DFT results

## BaSrBe4P4 (space group P4/mmm)
r2SCAN results
calculated density: 3.66 g/cm3
decomposition energy (negative if stable): 2 meV per atom
cohesive energy: 4.10 eV atom⁻¹

## Sr2VO(PO4)2 (space group Cc)
r²SCAN+U results
calculated density: 4.25 g/cm3
decomposition energy (negative if stable): -22 meV per atom

## CsW3O9 (cesium tungsten oxide) (space group P6/mmm, #191)
r²SCAN+rVV10 results
calculated density: 7.64 g/cm3
decomposition energy (negative if stable): -19 meV per atom
cohesive energy: 6.40 eV atom⁻¹
electronic density of states at the Fermi level N(EF): 0.11 per eV per atom

## strontium nitride iodide (space group R-3m, #166)
PBEsol results
calculated density: 5.016 g/cm3
mean NN distance: 2.833 Å
a: 3.964 Å
lattice constant c: 23.07 Å
⟨d⟩ from the I site to its 6 NNs: 3.413 Å
experiment: a = 4.005, c = 23.055 Å (150 K, diffraction)

## B2 NdMg
PBE results
calculated density: 4.76 g/cm3
decomposition energy (negative if stable): -27 meV per atom
electronic density of states at the Fermi level N(EF): 1.10 per eV per atom

## intermetallic CsNaPdBi2 (space group Cmcm, #63)
r²SCAN+rVV10 results
calculated density: 6.84 g/cm3
decomposition energy (negative if stable): 14 meV per atom
cohesive energy: 2.73 eV atom⁻¹

## Mn2Pd3As (manganese palladium arsenide) (space group P-3m1, #164)
r2SCAN results
calculated density: 9.20 g/cm3
decomposition energy (negative if stable): 83 meV per atom
cohesive energy: 4.01 eV atom⁻¹
electronic density of states at the Fermi level N(EF): 0.37 per eV per atom

## Na3TaSe4 (space group P21)
r²SCAN+rVV10 results
calculated density: 4.33 g/cm3
cohesive energy: 3.95 eV atom⁻¹

## Cs2Li3TlO4 (cesium lithium thallium oxide) (space group Ibam, #72)
r2SCAN results
calculated density: 5.59 g/cm3
decomposition energy (negative if stable): 34 meV per atom
cohesive energy: 3.46 eV atom⁻¹

## lithium azide (LiN3) (space group C2/m)
r2SCAN results
calculated density: 1.85 g/cm3
experiment: density = 1.83 g/cm³ (298 K)

## K3Mn2Sc2F13 (space group I4/mmm)
r²SCAN+U results
calculated density: 3.40 g/cm3
decomposition energy (negative if stable): 44 meV per atom

## intermetallic Ca13Ni2Zn4 (space group Immm, #71)
r2SCAN results
calculated density: 2.47 g/cm3
decomposition energy (negative if stable): 52 meV per atom
cohesive energy: 2.30 eV atom⁻¹
electronic density of states at the Fermi level N(EF): 0.77 per eV per atom